First-principles data

Q: What does r2SCAN give for Y3CuSnS7 (P63)?
A: The number of electrons in occupied 3p states per S atom is 4.7 and the occupied S 3p band center relative to the valence band maximum is -2.66 eV.

Q: What does r2SCAN give for the (210) surface of AgScSe2 (Fd-3m) (remark: perhaps lowered by a distortion)?
A: The surface energy per unit area is 0.45 J/m².

Q: What does r2SCAN give for NaGaAs (C2/m) (sheared by +2.25% between the [001] and [010] axes)?
A: The lowest zone-center optical phonon frequency (negative if imaginary) is 84.61 cm-1.

Task: estimate the HSE06 result for Ca2BN2Br (R-3m) (on the lattice of Ca2BN2Cl).
Answer: calculated minimum direct energy gap 4.587 eV

Q: What does r2SCAN give for Ta6Mo5Ir (Immm)?
A: The G is 110 GPa and the modulus of elasticity is 289 GPa.

Task: estimate the r2SCAN with HSE06 band edges result for the N_{O} defect in Bi6ZnO7(PO4)2 (C2) (4c lattice site at (0.18, 0.69, 0.85) in reduced coordinates).
Answer: no-phonon line energy for electron trapping by the defect in charge state 0 2.64 eV, mean phonon energy ħω for electron capture at q = 0 60 meV and E_em (radiative e⁻ capture, initial charge 0) 1.62 eV

Task: estimate the r2SCAN shifted to the HSE06 gap + spin-orbit coupling result for Sr2CdBiSb (Cmc21).
Answer: calculated absorption onset relative to the band gap 0.00 eV, threshold energy for direct absorption of 10 per micrometer 1.77 eV, α at 589 nm (direct transitions only) 20 per μm and ideal PCE at 0.5 μm absorber thickness (direct transitions only) 6.4 %

Q: What does LDA give for Ni3Sn4 (C2/m)?
A: The formation energy from the elements is -0.29 eV/atom.
In experiments on it, the formation enthalpy is -168 kJ/mol (solution calorimetry in liquid tin).

Q: What does PBEsol give for tin monoselenide (Pm-3m)?
A: The mean density of states in a window of roughly ±0.2 eV centred on E_F is 0.512 states/eV per atom.

Task: estimate the a hybrid's calculation of manganese's light (HSE06 ΔSCF on r2SCAN+U's structure, scaled to measurement) result for CaMoO4 (I41/amd).
Answer: Mn²⁺ photoluminescence (PL) energy 2.2 eV

Q: What does r2SCAN+rVV10 with HSE06 band edges give for the Li_{Hg} defect in CsLiHgTe2 (I-4m2) (Δμ at the growth limit of lowest defect ΔH_f) (remark: further charges may be stable)?
A: The E_form (E_F at midgap) is -0.06 eV.

Q: What does PBEsol give for Li2InBiTe4 (P2/m)?
A: The formation energy from the elements is -0.52 eV/atom.

Task: estimate the r2SCAN result for the (11-20) surface of manganese(II) sulfide (P63/mmc).
Answer: surface ionization energy 5.54 eV

Task: estimate the HISS result for Mg2La2Au2Si3Ge (C2).
Answer: mean density of states in a window of roughly ±0.2 eV centred on E_F 0.256 states/eV per atom

Task: estimate the r2SCAN + spin-orbit coupling result for CsNaHfS3 (Cmcm).
Answer: valence-band spin splitting 0.00 meV, valence-band spin-splitting strength α_v 0.00 eV Å, magnitude of the conduction-band spin splitting 0.00 meV and conduction-band spin-splitting constant α 0.00 eV Å

Q: What does a fit to the RPA's screening (on r2SCAN's bands) give for chalcopyrite Ga0.5Al0.5As (I-42d)?
A: The inverse screening length is 1.18 Å⁻¹.

Task: estimate the r2SCAN result for Mg8Cu2Au (C2/m).
Answer: resistivity–mean free path product along the worst axis 14.7 ×10⁻¹⁶ Ω m²

Task: estimate the r2SCAN result for CsLa3Ni8Ge6As2 (P4/mmm).
Answer: magnetization M 0.00 Bohr magnetons per atom

Task: estimate the r2SCAN result for Ir6Zn3Al2Ga (Immm) (sheared by +3.6% between the [001] and [010] axes).
Answer: mean density of states in a window of roughly ±0.4 eV centred on E_F 0.265 states/eV per atom, ΔE vs. the undeformed cell 7.319 meV per atom and shear stress σ_s 4.798 GPa

Q: What does r2SCAN give for Y3S4 (I4/mmm)?
A: The DOS at E_F is 0.23 per eV per atom.

Task: estimate the r2SCAN+rVV10 result for RbKHgCl4 (P21/m).
Answer: main component V_zz of the EFG tensor at Rb -1.91 ×10²¹ V/m², Rb quadrupolar asymmetry parameter η_Q 0.37, size of the Rb NMR quadrupolar coupling C_Q 6.17 MHz, highest-frequency Rb NQR line 3.15 MHz, main component V_zz of the EFG tensor at K -1.05 ×10²¹ V/m² and K quadrupolar asymmetry parameter η_Q 0.70

Task: estimate the r2SCAN+rVV10 result for the (110) surface of chalcopyrite MgSnSb2 (top layer MgSnSb2, then MgSnSb2, from the bulk band edges).
Answer: surface ionization energy 4.96 eV

Task: estimate the r2SCAN result for La2Rh5Zn2In (P4/mbm).
Answer: plasma energy 3.75 eV, r.m.s. Fermi speed 4.31 ×10⁵ m/s, electrical resistivity times electron MFP 16.4 ×10⁻¹⁶ Ω m², minimum plasma frequency 2.55 eV, maximum Drude plasma frequency 5.41 eV and product of bulk resistivity and mean free path (ρ_0λ) along the optimal axis 8.62 ×10⁻¹⁶ Ω m²

Q: What does HSE06 give for MgAg6Al (P-6m2)?
A: The calculated VBM–CBM gap is 0.00 eV.

Q: What does r2SCAN give for SrCuZnF6 (C2)?
A: The electron effective mass is 32.00 m_0.

Q: What does r2SCAN+rVV10 give for RbMoO3 (Pm-3m)?
A: The G is 138 GPa and the modulus of elasticity is 338 GPa.

Task: estimate the r2SCAN+rVV10 result for lithium antimonide (110) covered by titanium nitride (100), fit 2 (remark: this method failed a lab check: work of separation).
Answer: work of interfacial separation 0.704 J/m²

Q: What does r2SCAN give for MnAl3 (I4/mmm)?
A: The manganese 3d density of states at the Fermi energy per eV per manganese atom is 0.68 and the aluminum 3p density of states at the Fermi energy per eV per aluminum atom is 0.17.

Task: estimate the HSE06 result for RbLiPdF6 (P312).
Answer: length of lattice vector a 5.277 Å and lattice parameter c 6.185 Å

Task: estimate the r2SCAN+rVV10 result for Ca2Pd4Al3 (Cmce).
Answer: cell volume per atom 17.8 A^3/atom

Task: estimate the r2SCAN result for sillenite-type Bi12GaO20 (remark: metallic, and in good metals electrons carry most of the heat).
Answer: K/μ 2.09, longitudinal elastic wave velocity (v_l) 3.26 km s⁻¹, transverse sound velocity 1.76 km s⁻¹, average speed of sound 1.96 km s⁻¹, θ_Debye 233 K and minimum lattice thermal conductivity 0.60 W m⁻¹ K⁻¹

Q: What does HSE06 + spin-orbit coupling give for electrons in SrZrO3 (Imma)?
A: The maximum S²σ/τ at 300 K for abs(S) ≥ 100 μV/K is 5.0 ×10¹⁰ W/(m K² s) and the maximum S²σ/τ at 600 K for abs(S) ≥ 100 μV/K is 26 ×10¹⁰ W/(m K² s).